DFT results

Q: What does DFT (r2SCAN) give for CePrSbO2 (I4mm)?
A: The E_hull is 0.0 meV/atom, the DOS at the Fermi level is 0.51 per eV per atom, the γ_bare is 6.00 mJ/(mol K²), the D_calc is 6.75 g/cc, the net magnetisation (Pr-4f moments not included) is 0.00 μB per formula unit and the energy of formation including the spin-orbit interaction is -2.877 eV atom⁻¹.

Task: estimate the DFT (r2SCAN) result for intermetallic Sc5Sn2 (C2/c).
Answer: E_hull 121 meV/atom, cohesive energy (E_coh) 4.27 eV atom⁻¹, DOS at the Fermi level 0.82 per eV per atom, γ_bare 13.51 mJ/(mol K²), D_calc 4.70 g/cc and energy of formation including the spin-orbit interaction -0.459 eV atom⁻¹

Task: estimate the DFT (r2SCAN) result for ScFeBC (P4/nmm).
Answer: E_hull 77 meV/atom, cohesive energy (E_coh) 6.08 eV atom⁻¹, DOS at the Fermi level 0.30 per eV per atom, γ_bare 2.88 mJ/(mol K²) and D_calc 4.71 g/cc

Q: What does DFT (r2SCAN) give for AlB2-type titanium diboride (TiB2) (P6/mmm)?
A: The V(300 K) is 8.61 Å³ per atom, the ρ(300 K) is 4.47 g/cc, the B_static is 257 GPa, the bulk modulus (0 K) is 250 GPa, the bulk modulus (300 K) is 248 GPa and the Cp at room temperature is 44.4 J/(mol K).
Measurements on it find a volume of 8.59 Å³/atom (diffraction), a density of 4.48 g/cm³ (bulk ceramic), a bulk modulus of 237 GPa and a heat capacity of 44.1 J/(mol K) (298 K).

Task: estimate the r²SCAN+rVV10 result for Ba2OTe (P4/nmm).
Answer: phonon contribution to the entropy (T = 50 K) 30.8 J/(mol K), phonon contribution to the entropy (T = 100 K) 73.6 J/(mol K), phonon contribution to the entropy (T = 200 K) 130.4 J/(mol K), phonon contribution to the entropy (T = 298 K) 167.6 J/(mol K), phonon contribution to the entropy (T = 600 K) 235.2 J/(mol K) and phonon contribution to the entropy (T = 1000 K) 286.0 J/(mol K)

Q: What does DFT (r2SCAN) give for intermetallic BaCa2LaRu (P4/mmm)?
A: The E_hull is 72 meV/atom, the cohesive energy (E_coh) is 3.34 eV atom⁻¹, the DOS at the Fermi level is 0.68 per eV per atom, the γ_bare is 8.05 mJ/(mol K²) and the D_calc is 4.07 g/cc.

Task: estimate the DFT (r2SCAN) result for intermetallic La3Ni2RhSn3 (P-62m).
Answer: E_hull 13 meV/atom, cohesive energy (E_coh) 4.77 eV atom⁻¹, DOS at the Fermi level 0.37 per eV per atom, γ_bare 7.92 mJ/(mol K²), D_calc 8.14 g/cc and energy of formation including the spin-orbit interaction -0.738 eV atom⁻¹

Task: estimate the DFT (r2SCAN) result for TaV6Mo2 (C2/m).
Answer: E_hull 57 meV/atom, cohesive energy (E_coh) 5.31 eV atom⁻¹, DOS at the Fermi level 1.18 per eV per atom, γ_bare 25.02 mJ/(mol K²), D_calc 8.72 g/cc and energy of formation including the spin-orbit interaction -0.061 eV atom⁻¹

Task: estimate the DFT (r2SCAN) result for TlNiNpS3 (P21/m).
Answer: E_hull 31 meV/atom, cohesive energy (E_coh) 4.50 eV atom⁻¹, DOS at the Fermi level 0.20 per eV per atom, γ_bare 2.82 mJ/(mol K²), D_calc 6.55 g/cc and energy of formation including the spin-orbit interaction -1.131 eV atom⁻¹

Q: What does PBEsol+DMFT give for the (001) facet of barium vanadium sulfide Ba2VS4 (I4/mmm) (d_slab = 15.6 Å)?
A: The electronic specific-heat coefficient γ is 31.479 mJ/(mol K²).

Task: estimate the DFT (r2SCAN) result for Sc4RhGa3 (P4/mmm).
Answer: E_hull 32 meV/atom, cohesive energy (E_coh) 4.51 eV atom⁻¹, DOS at the Fermi level 0.44 per eV per atom, γ_bare 8.40 mJ/(mol K²) and D_calc 5.63 g/cc

Q: What does PBEsol+DMFT give for the vanadium tungsten antimonide VWSb4 (Cm)?
A: The electronic specific-heat coefficient γ is 10.920 mJ/(mol K²).

Q: What does DFT (r2SCAN) give for intermetallic CoPt2Sn4 (R-3m)?
A: The E_hull is 57 meV/atom, the cohesive energy (E_coh) is 4.48 eV atom⁻¹, the DOS at the Fermi level is 0.33 per eV per atom, the γ_bare is 5.46 mJ/(mol K²), the D_calc is 10.68 g/cc and the energy of formation including the spin-orbit interaction is -0.303 eV atom⁻¹.

Task: estimate the DFT (r2SCAN) result for the strontium calcium iron oxide Sr3CaFe4O12 (Amm2).
Answer: E_hull 10 meV/atom, cohesive energy (E_coh) 5.28 eV atom⁻¹, DOS at the Fermi level 0.18 per eV per atom, γ_bare 8.6 mJ/(mol K²) and D_calc 5.40 g/cc

Task: estimate the DFT (r2SCAN) result for NbNiSi2 (P4/nmm).
Answer: E_hull 29 meV/atom, cohesive energy (E_coh) 5.69 eV atom⁻¹, DOS at the Fermi level 0.34 per eV per atom, γ_bare 3.20 mJ/(mol K²) and D_calc 6.28 g/cc

Q: What does r²SCAN+rVV10 give for the bismuth palladium telluride BiPdTe (Pmn2_1)?
A: The E_hull is 19 meV/atom, the cohesive energy (E_coh) is 3.51 eV atom⁻¹, the DOS at the Fermi level is 0.52 per eV per atom, the γ_bare is 3.69 mJ/(mol K²), the D_calc is 9.46 g/cc and the energy of formation including the spin-orbit interaction is -0.312 eV atom⁻¹.
Experimentally, BiPdTe (michenerite, P213) has a density of 10 g/cm³ (calculated from X-ray cell).

Task: estimate the DFT (r2SCAN) result for La3AgGa3 (C2/m).
Answer: E_hull 23 meV/atom, cohesive energy (E_coh) 3.93 eV atom⁻¹, DOS at the Fermi level 0.52 per eV per atom, γ_bare 8.68 mJ/(mol K²) and D_calc 6.62 g/cc

Task: estimate the PBEsol+DMFT result for A15 niobium-three-tin (Nb3Sn) (+0.8% uniaxial deformation along [001]).
Answer: electronic specific-heat coefficient γ 17.232 mJ/(mol K²)
In the lab, unstrained Nb3Sn (Pm-3n) shows a Sommerfeld coefficient of 54 mJ/(mol K²) (sintered powder, in 52 kG field, extrapolated to 0 K).

Task: estimate the DFT (r2SCAN) result for intermetallic IrZn2 (Cmcm).
Answer: E_hull 6 meV/atom, cohesive energy (E_coh) 3.65 eV atom⁻¹, DOS at the Fermi level 0.20 per eV per atom, γ_bare 1.44 mJ/(mol K²), D_calc 13.11 g/cc and energy of formation including the spin-orbit interaction -0.272 eV atom⁻¹

Q: What does DFT (r2SCAN) give for CuAs (P63/mmc)?
A: The E_hull is 62 meV/atom, the cohesive energy (E_coh) is 3.33 eV atom⁻¹, the DOS at the Fermi level is 0.42 per eV per atom, the γ_bare is 1.98 mJ/(mol K²) and the D_calc is 7.28 g/cc.

Q: What does DFT (r2SCAN) give for the molybdenum ruthenium nitride Mo3Ru2N (P4_132)?
A: The E_hull is 31 meV/atom, the cohesive energy (E_coh) is 5.89 eV atom⁻¹, the DOS at the Fermi level is 0.95 per eV per atom, the γ_bare is 13.38 mJ/(mol K²) and the D_calc is 10.67 g/cc.

Q: What does a learned potential, harmonic, at constant volume, without any electrons' part, on a structure that the potential relaxed and DFT didn't give for Gd2TiGeO7 (Imma)?
A: The harmonic phonon heat capacity at 298 K calculated with a machine-learned potential is 209 J/(mol K).

Q: What does DFT (r2SCAN) give for the copper platinum fluoride CuPtF6 (P-1)?
A: The phonon contribution to the entropy (T = 50 K) is 16.8 J/(mol K), the phonon contribution to the entropy (T = 100 K) is 54.4 J/(mol K), the phonon contribution to the entropy (T = 200 K) is 128.8 J/(mol K), the phonon contribution to the entropy (T = 298 K) is 189.6 J/(mol K), the phonon contribution to the entropy (T = 600 K) is 313.6 J/(mol K) and the phonon contribution to the entropy (T = 1000 K) is 412.0 J/(mol K).

Task: estimate the first-order quasi-harmonic phonons in HSE06 (with r²SCAN's k-mesh correction) result for scheelite hafnium germanate (HfGeO4).
Answer: B_Reuss at room temperature from HSE06 226.9 GPa, HSE06 mean CLTE, 300 K to 1000 K 6.0 ppm/K, average linear thermal expansion coefficient at room temperature (HSE06) 4.7 ppm/K, HSE06-calculated mean Grüneisen constant at room temperature 1.13, HSE06 isobaric heat capacity at room temperature 107.4 J/(mol K) and (∂P/∂T)_V at room temperature (HSE06) 3.23 MPa/K
As measured, it has a bulk modulus of 242 GPa (high-pressure angle-dispersive powder X-ray diffraction).